Cd2B2O5 in P-1 by a hybrid's calculation of manganese's light (HSE06 ΔSCF on r²SCAN+U's structure, scaled to measurement) -> Mn²⁺ emission energy 2.04 eV